DFT results

| Formula | Space group | Functional | Result | observed |
|---|---|---|---|---|
| MnBi₄S₇ | C2/m | r2SCAN and PBEsol+U | static εr 103.0 | - |
| InZn₂La₂ | Cmmm | DFT-r2SCAN | real part of the dielectric constant at a wavelength of 633 nm -2.0; optical dielectric constant (imaginary part, 633 nm) 21 | - |
| SbAs | R3m | revPBE | volume per atom 27.8 Å³ per atom | SbAs (R-3m): volume 25.35 Å³/atom (diffraction) |
| CdZnSn₂Te₄ | P3m1 | sX-LDA | calculated minimum direct band gap 0.507 eV | - |